DFT results

SrMg9Ag2 in I4_1/amd by r2SCAN → mean atoms-in-molecules (AIM) charge on Sr 1.31 e, mean atoms-in-molecules (AIM) charge on Mg 0.77 e, mean atoms-in-molecules (AIM) charge on Ag -4.13 e
a-ZrO2/W3Ta interface by r2SCAN with HSE06 band edges (remark: a learned potential made the glass; doubtful) → hole injection barrier 3.961 eV
Sc2In2S in R-3m, uniaxial [11-20] strain of -1.5% by optPBE-vdW → density of states within about 0.2 eV of the Fermi energy 0.685 states/eV per atom, energy difference ΔE with respect to the unstrained lattice 1.306 meV atom⁻¹, uniaxial stress (+ tensile, − compressive) -1.106 GPa
Hf4Co2In3Ga2 in P2/m by r2SCAN → shortest Co–Ga distance 2.58 Å, shortest Hf–Co distance 2.60 Å, shortest Co–In distance 2.78 Å, shortest In–Ga distance 2.87 Å
CaCuSn4 in Cmcm by r2SCAN → shortest Cu–Sn distance 2.63 Å, Sn–Sn nearest-neighbor distance 3.11 Å, shortest Ca–Sn distance 3.29 Å
Sr3B2S6 in C2/c, sulfur on the boron site (S_B) by r2SCAN with HSE06 band edges → PL band width W(300 K) for electron capture by the 0 state 0.50 eV
La2Ti3VO10 in C222 by r2SCAN+U (remark: has imaginary modes) → most negative vibrational frequency of the lattice -105 cm-1
Sr4Ru2O9 in P321 by r2SCAN and HSE06 → wavenumber ν̃ of the most intense IR line 675 cm-1, IR intensity of the most intense mode 2004 km/mol, total integrated IR intensity 11564 km/mol, ωLO,max 777 cm-1
Sc2V2O7 in C2/m by r2SCAN+U → asymptotic Curie temperature 706 K
sodium chloride (100)/RbPrSe2 (10-14) interface by r2SCAN+rVV10 with HSE06 band edges (remark: 4f levels left out) → ΔEv (NaCl relative to RbPrSe2) -2.67 eV, ΔEc (NaCl relative to RbPrSe2) 1.50 eV
BaGaAs in C2/m by r2SCAN+rVV10 → mean atoms-in-molecules (AIM) charge on Ba 1.28 e, mean atoms-in-molecules (AIM) charge on Ga -0.04 e, mean atoms-in-molecules (AIM) charge on As -1.24 e
SrCeN2 in R-3m by r2SCAN → K0 124 GPa
HfMn6Si6 in P6/mmm by r2SCAN → K0 177 GPa
MoTe1.5S0.5 in P6_3/mmc, random alloy by HSE06 → energy gap Eg (VBM → CB at K) 1.55 eV
Cs2YbCl4 in I4/mmm by r2SCAN+rVV10 → average phonon frequency of the Cs atoms 51 cm-1, average phonon frequency of the Yb atoms 92 cm-1, average phonon frequency of the Cl atoms 132 cm-1
AcH2 in Fm-3m, non-spin-polarized by r2SCAN+rVV10 → volume 17.1 A^3/atom
Hf6RuAs2 in P-62m by r2SCAN → volume 19.2 A^3/atom
Rb2PuSnTe4 in P2/m by r2SCAN+rVV10 → average Bader volume per Rb atom 30.3 Å^3, average Bader volume per Pu atom 23.2 Å^3, average Bader volume per Sn atom 24.6 Å^3, average Bader volume per Te atom 48.4 Å^3
amorphous SnO2, H on O's site, mean over sites by HSE06 (remark: this method missed its lab check; a learned potential made the glass; only 1 of 6 sites gave a value) → unrelaxed charge transition level from E_VBM, -1 → 0 in the -1 geometry 1.64 eV, vertical trap depth below the conduction band edge for q = -1 → 0 0.56 eV
CsRbLu2O4 in P-6m2 by PBEsol → lowest zone-center optical phonon frequency (negative if imaginary) 37.39 cm-1, direction-averaged optical dielectric constant 4.138, direction-averaged n(0) 2.034, birefringence n∥ − n⊥ relative to the optic axis -0.081
ZnSnSbAs in R3m, at 600 K by r2SCAN+rVV10 → frequency at 50% cumulative lattice thermal conductivity 37 cm-1, frequency at 90% cumulative lattice thermal conductivity 73 cm-1
triclinic CaGe2O5, calcium self-interstitial (Ca_i) by r2SCAN with HSE06 band edges → unpaired electron number in the q = +2 state 0.00, unpaired electron number in the q = +1 state 1, unpaired electron number in the q = 0 state 0.00
BaNb2Si4O14 in Cmm2 by HSE06 → calculated min. direct gap 5.23 eV
3C-SiC in F-43m by HISS+SOC → calculated VBM–CBM gap 2.74 eV [observed: band gap 2.2 eV (3C, 298 K)]
α-quartz SiO2 in P3_221, migration of the vanadium interstitial, charge state +2, unpaired electrons: 3 by r2SCAN → migration energy barrier along the [0 0 1] direction 0.46 eV, upper limit on E_mig for 3D diffusion 1.52 eV
C12H6HgI2N2O2 in Cc by r2SCAN+rVV10 → average Bader volume per Hg atom 25.1 Å^3, average Bader volume per C atom 9.5 Å^3, average Bader volume per O atom 18.0 Å^3, average Bader volume per N atom 14.0 Å^3, average Bader volume per H atom 6.2 Å^3, average Bader volume per I atom 49.1 Å^3
CaNiVO(PO4)2 in Pnma by r2SCAN+U → me* 12.00 m0
C4H4O4N2 in P21/c by r2SCAN+rVV10 → average Bader volume per C atom 10.2 Å^3, average Bader volume per H atom 4.8 Å^3, average Bader volume per O atom 15.9 Å^3, average Bader volume per N atom 7.2 Å^3
SrNiZn3 in Pm-3m by r2SCAN → average Bader volume per Sr atom 19.7 Å^3, average Bader volume per Ni atom 16.3 Å^3, average Bader volume per Zn atom 21.0 Å^3
zinc blende CdS, indium replacing cadmium (In_Cd), under the most favorable growth conditions for the defect by r2SCAN with HSE06 band edges (remark: further charges may be stable) → ΔHf (EF = E_VBM + Eg/2) -0.66 eV
In0.74W0.18Zn0.08O1.73 glass by r2SCAN (remark: a learned potential made the glass) → DC dielectric constant 17.2
alpha-GeTe in R3m, at a pressure of 1 GPa by HSE06 → volume 26.8 A^3/atom [observed: GeTe (Fm-3m) at ambient pressure: volume 27.16 Å³/atom (diffraction)]